r2SCAN+rVV10 run on Pb2Cs3Cl7 (#139) finished: average volume of cesium atoms by Bader partitioning = 41.6 Å³, average volume of lead atoms by Bader partitioning = 22.6 Å³, average volume of chlorine atoms by Bader partitioning = 36.4 Å³
r2SCAN+SOC run on CaSrSi (#62), conduction-band electrons (remark: The undoped crystal's own electrons and holes change the coefficient by 10 μV/K or more up to 10¹⁹ per cm³ at 900 K, and the second set's often at heavier doping and lower temperature too. Those values hang on the gap, and on giving electrons and holes the same relaxation time. r2SCAN usually makes a gap too narrow) finished: 900 K Seebeck coefficient when doped to 1e+18 carriers per cubic centimeter = -323 μV K⁻¹, 900 K Seebeck coefficient when doped to 1e+19 carriers per cubic centimeter = -335 μV K⁻¹, 900 K Seebeck coefficient when doped to 1e+20 carriers per cubic centimeter = -182 μV K⁻¹, 900 K Seebeck coefficient when doped to 1e+21 carriers per cubic centimeter = -105 μV K⁻¹
r2SCAN+U run on Cu2BiNaF8 (#97) finished: hull distance = 0.0 meV atom⁻¹, D_calc = 5.53 g/cm^3, formation enthalpy with spin-orbit coupling = -2.284 eV per atom
r2SCAN shifted to the HSE06 gap run on Cs2HgC2O6 (#12) finished: RI at 589 nm (29° from the c axis) = 1.61, refractive index at 589 nm for light polarized at 53° to a = 1.71, refractive index along the b axis at 589 nm = 1.81
r2SCAN run on Ti2ZrSb3 (#26) finished: average volume of zirconium atoms by Bader partitioning = 16.5 Å³, average volume of titanium atoms by Bader partitioning = 12.8 Å³, average volume of antimony atoms by Bader partitioning = 31.4 Å³
r2SCAN+SOC run on SrAu4As2 (#166) finished: electronic density of states near the Fermi level (within about 0.2 eV) = 0.195 states/eV per atom
r2SCAN+rVV10 run on Im-3m Mo(111) on C2/c CaGa4O7(20-1) finished: minimum interfacial distance = 1.91 angstrom, potential step due to the interface dipole = 0.27 eV
r2SCAN+rVV10 run on Pt3PdBa8 (#166) finished: exfoliation energy = 32.3 meV/Å^2, per-atom exfoliation energy = 194 meV atom⁻¹, monolayer density of states at the Fermi level = 0.90 per eV per atom, monolayer WF = 2.52 eV, net magnetic moment of the monolayer = 0.79 μB per formula unit
r2SCAN run on Ti3GaC2 (P63/mmc), at 300 K finished: cubic anharmonic force as a percentage of the harmonic force at classical thermal displacements = 12, four-phonon share of heat-carrying phonon scattering in per cent = 5, tunnelling contribution as a percentage of thermal conductivity = 1
r2SCAN run on V2Zn2BaO8 (#148) finished: magnitude of CQ(Zn) = 1.11 MHz, highest ν_NQR(Zn) = 0.333 MHz, Vzz at the V nucleus = -0.079 ×10²¹ V/m², η of the EFG at V = 0.00, magnitude of CQ(V) = 0.100 MHz, highest ν_NQR(V) = 0.021 MHz
r2SCAN run on In5Ir2Zr4 (#10) finished: λ_dip (reflectance) = 400 nm, reflectance R(λ_dip) = 47 %
r2SCAN run on NbPtMgO6 (#102) finished: unscreened plasma frequency = 0.93 eV, root-mean-square Fermi velocity = 1.18 ×10⁵ m/s, ρ0 × λ = 72.3 ×10⁻¹⁶ Ω m², ωp,min = 0.92 eV, largest principal plasma frequency = 0.93 eV, resistivity × MFP along the best axis = 69.6 ×10⁻¹⁶ Ω m²
r2SCAN run on HfW2N (Cmmm) finished: heat of formation = -0.34 eV per atom
r2SCAN run on Ca3Rh4Al12 (P63/mmc) finished: average volume per atom = 16.9 Å³ per atom [experiment: volume = 16.95 Å³/atom (293 K, diffraction)]
r2SCAN, Reuss's bound at 300 K run on RuPdAs6 (Pn-3) finished: r2SCAN-calculated K_Reuss at room temperature = 116.4 GPa
r2SCAN run on ZnMg14CaO16 (#123) finished: heat of formation = -2.86 eV per atom
r2SCAN with HSE06 band edges run on Al4BaO7 (#31), Tm(Ba) center (remark: further charges may be stable) finished: ZPL for capture of a valence-band hole (initial charge state 0) = 5.16 eV, reorganization energy for hole capture by the q = 0 defect = 0.95 eV, mean phonon energy Eph for capture of a hole by the 0 charge state = 63 meV, lower limit on the Huang–Rhys factor for hole capture by a center of charge 0 = 15.2, classical barrier height Eb for nonradiative h⁺ capture at q = 0 = 4.63 eV, luminescence band maximum for radiative capture of a hole by the defect with charge 0 = 4.20 eV
r2SCAN+rVV10 with HSE06 band edges run on HgCdTe2(100) [zincblende (110)] deposited on RbAu(110) finished: valence band discontinuity ΔEv (positive if higher in HgCdTe2) = -0.35 eV, conduction band discontinuity ΔEc (positive if higher in HgCdTe2) = -0.09 eV
LDA run on Sb2Te (P4/nmm) finished: electronic density of states near the Fermi level (within about 0.2 eV) = 0.462 states/eV per atom
DD-RSH-CAM run on PKU-5 (Al4B6O15), Mg on Al's site, site 3a at 0 0 0 (remark: further charges may be stable) finished: acceptor ionization energy (0/-1) = 2.86 eV, (0/-1) defect level below the bottom of the conduction band = 7.57 eV
r2SCAN+rVV10 run on ordered Hg0.125Zn0.875Te (#216) finished: D_calc = 6.02 g/cm^3, E_hull (compound itself excluded from the hull) = 8 meV atom⁻¹, cohesive energy = 2.49 eV per atom
r2SCAN run on In2ZrSc5 (#55) finished: zirconium site moment = 0.79 μB, indium site moment = -0.07 μB
r2SCAN run on TiNbNi (Fddd) finished: titanium site moment = 0.22 μB, niobium site moment = -0.07 μB, nickel site moment = -0.04 μB
r2SCAN+rVV10 run on Na2B2O4(OH)4·6H2O (#2) finished: average Bader charge of Na = 0.89 e, average Bader charge of H = 0.62 e, average Bader charge of B = 2.43 e, average Bader charge of O = -1.18 e
WC run on Al2SiS (I-42d) finished: computed band-gap energy = 1.03 eV
r2SCAN run on Ru2PtBa6O12Cl2 (#164), (10-10) face, Ba3OCl-terminated, with O beneath, from the bulk band edges finished: conduction band minimum below the vacuum level = 2.16 eV
r2SCAN+U shifted to the HSE06 gap run on LiSrLa3FeO8 (Amm2) finished: zero-frequency electronic refractive index = 2.14, ion-clamped dielectric constant = 4.57, index of refraction n for 589 nm light = 2.21, double refraction at long wavelengths = 0.053, birefringence (λ = 589 nm) = 0.075, Abbe number = 19
r2SCAN run on VAsO4 (#14) finished: m*h (2° off [101]) = 4.3 m₀, m*h (11° off [10−1]) = 13 m₀, b-axis hole effective mass = 17 m₀
r2SCAN+U run on VAgP2O7 (#14) finished: Js = 0.18 T
r2SCAN+U run on nickel tellurite (#173) finished: highest magnetic moment on any atom = 1.70 μB, Js = 0.00 T, E(lowest non-FM order) − E(FM) = -2 meV per magnetic atom [experiment: NiTeO3 (Pnma): ordered moment = 1.88 μB (for Ni, along b, 2.5 K, neutron powder diffraction)]
r2SCAN run on Zn3Ni (#139) finished: rigidity modulus = 37 GPa, modulus of elasticity = 101 GPa
r2SCAN+SOC run on indium nitrate (#9), hole transport (remark: The holes are so heavy that they may hop rather than move in bands, which the calculation assumes) finished: maximum S²σ/τ at room temperature = 6.4 ×10¹⁰ W/(m K² s), maximum S²σ/τ at 600 K = 5.1 ×10¹⁰ W/(m K² s), maximum S²σ/τ at 900 K = 4.4 ×10¹⁰ W/(m K² s)